SrCa8Sb6 in R-3, Sb-121 Moessbauer spectrometry; r2SCAN+rVV10; isomer shift against InSb (Sb): 1.49 mm/s; quadrupole coupling (Sb): 1.17 mm/s; field gradient Vzz (Sb): -2.66 ×10²¹ V/m²; field gradient's asymmetry (Sb): 0.85
ZrCu2Ga3 in Cmmm; DFT-r2SCAN; permittivity at 633 nm (ε1): 5.6; permittivity at 633 nm (ε2): 19
MgCoPd6 in P4/mmm; r2SCAN + SOC; orbital moments (spins along c, Co): 0.080 μB; orbital moments (spins along a, Co): 0.082 μB
NbAg2 in P6/mmm, at 12 GPa; rSCAN; computed band gap: 0.00 eV
Y3O3S in R-3; HSE06 + SOC; undoped Seebeck coefficient (900 K): -600 μV/K
YNbIr2Sb2 in Pmn21; DFT-r2SCAN; electron Frohlich coupling: 0.365; electron polaron binding: 8.7 meV; electron polaron mass: 0.76 m_e; hole Frohlich coupling: 0.389; hole polaron binding: 9.1 meV; hole polaron mass: 0.68 m_e
PbO2 in I41/amd, ε_biax = +1% in the (100) plane; WC; volume: 17.2 Å³/atom; vs experiment: unstrained PbO2 (P42/mnm): volume 13.88 Å³/atom (diffraction)
YB in R-3m; HSE03 (remark: without LO-TO splitting); highest zone-center phonon frequency: 663 cm-1
ordered Mg0.5Hg0.5S in P-4m2; DFT-r2SCAN; largest shear thickness coupling k2: 7.3 %; largest clamped film e31f: 0.52 C/m²; largest harvesting figure: 2.4 GPa
C16H19NO3S in P1; DFT-HSE06; computed band gap: 3.45 eV
ordered Cs1.5Rb0.5PbSi in P-42c; DFT-r2SCAN; lattice thermal conductivity in its best direction at 300 K by the Boltzmann equation in r2SCAN: 0.16 W/(m K)
IrPd3Ge4 in Pm; DFT-r2SCAN; mean interband ε2 from 800 to 2500 nm: 28
C9H7AgBF4N7 in P21/m; r2SCAN+rVV10; mean electron effective mass: 4.40 m_e
ScMnCoSi2 in I-4m2; DFT-r2SCAN (remark: metallic, and in good metals electrons carry most of the heat); bulk over shear modulus: 1.81; longitudinal sound speed: 7.00 km/s; transverse sound speed: 3.94 km/s; mean sound speed: 4.39 km/s; Debye temperature: 539 K; minimum lattice thermal conductivity: 1.4 W/(m K)
HfOS in P213, S-on-O antisite defect; r2SCAN with HSE06 band edges (remark: further charges may be stable); transition level above valence band (+4/+2): 0.41 eV; transition level below conduction band (+4/+2): 3.60 eV; transition level above valence band (+2/+1): 0.64 eV; transition level below conduction band (+2/+1): 3.38 eV; transition level above valence band (+1/0): 0.84 eV; transition level below conduction band (+1/0): 3.17 eV
Y3Cu11Si4 in P63/mmc; DFT-r2SCAN; field gradient Vzz (Y): -1.81 ×10²¹ V/m²; field gradient's asymmetry (Y): 0.65
In3Ga3As2Sb4 in Pmm2; DFT-r2SCAN; lowest optical phonon at the zone centre (negative if imaginary): 33.95 cm⁻¹; mean lattice thermal conductivity at 300 K: 9.027 W/(m K); mean lattice thermal conductivity at 300 K with a single isotope of each element: 9.094 W/(m K)
CsNa2SbSe4 in I-42m, +1.6% [100] uniaxial strain; DFT-r2SCAN; hole mass (harmonic mean over directions): 1.681 m_e; energy relative to the unstrained cell: 0.680 meV/atom; uniaxial stress, positive in tension: 0.459 GPa
Ba3MnTa4O15 in P4/mbm; r2SCAN+U; sizes of spin moments (with spin-orbit coupling, Mn): 2.54 μB
HoPd2Ge in Pnma; DFT-r2SCAN; volume: 18.0 Å³/atom
ordered BaHf0.5Ti0.5O3 in P4mm, Hf-on-Ba antisite defect; r2SCAN with HSE06 band edges (remark: further charges may be stable); zero phonon line (hole capture at charge +1): 3.56 eV; relaxation energy (hole capture at charge +1): 0.88 eV; mean phonon energy (hole capture at charge +1): 78 meV; lower bound on the Huang Rhys factor (hole capture at charge +1): 11.3; classical barrier to nonradiative capture (hole capture at charge +1): 2.03 eV; emission peak if radiative (hole capture at charge +1): 2.68 eV
BaAu2SnSeS3 in P1, electrons; r2SCAN + SOC (remark: The undoped crystal's own electrons and holes change the coefficient by 10 μV/K or more up to 10¹⁸ per cm³ at 900 K, and the second set's often at heavier doping and lower temperature too. Those values hang on the gap, and on giving electrons and holes the same relaxation time. r2SCAN usually makes a gap too narrow. HSE06 gives these bands a gap of 1.42 eV); Seebeck coefficient at 300 K (doping 1e+18 per cm³): -382 μV/K; Seebeck coefficient at 300 K (doping 1e+19 per cm³): -193 μV/K; Seebeck coefficient at 300 K (doping 1e+20 per cm³): -61 μV/K; Seebeck coefficient at 300 K (doping 1e+21 per cm³): -48 μV/K
V2WSe6 in C2/m; r2SCAN+rVV10; log moment slope with log volume: 1.10; hydrostatic bulk modulus: 34.5 GPa
Ti3AlC in Pm-3m, dilute-limit Si incorporation; DFT-r2SCAN (remark: it replaces Al); heat of solution at saturation: 1.04 eV; change of volume: -3.2 Å³ per solute atom; strongest binding with a neighbouring vacancy: 0.41 eV
TiCu2Al in P4/mmm, P4/mmm-ordered, unlike-pair fraction 67%; EAM (force field); volume: 14.6 Å³/atom; vs experiment: TiCu2Al (Fm-3m): volume 13.66 Å³/atom (diffraction)
Zr6RuSb2 in P-62m; DFT-r2SCAN (remark: metallic, and in good metals electrons carry most of the heat); electronic thermal conductivity by Wiedemann Franz at 300 K: 5.8 W/(m K); bulk over shear modulus: 2.01; longitudinal sound speed: 5.18 km/s; transverse sound speed: 2.83 km/s; mean sound speed: 3.16 km/s; Debye temperature: 337 K; minimum lattice thermal conductivity: 0.77 W/(m K)
RbTbTe2 in R-3m; r2SCAN+rVV10 (remark: 4f levels left out); energy above hull: 0.0 meV/atom; density: 5.62 g/cm³; formation energy with spin-orbit coupling: -1.644 eV/atom
ordered BaGeAs0.5P1.5 in C2; DFT-r2SCAN; volume: 26.6 Å³/atom
rock-salt EuO; BEEF-vdW; formation energy: -2.81 eV/atom; vs experiment: formation enthalpy -589.9 kJ/mol (cubic, 298 K)
Ti2TlC in P63/mmc; DFT-r2SCAN; permittivity at 633 nm (ε1): 4.9; permittivity at 633 nm (ε2): 23
ordered Ba0.5Sr0.5Sc2O4 in F-43m; B3LYP; computed smallest direct gap: 5.780 eV
Hf3Co7Ni2 in R-3m; DFT-r2SCAN; mean Bader charge (Hf): 1.56 e; mean Bader charge (Co): -0.51 e; mean Bader charge (Ni): -0.54 e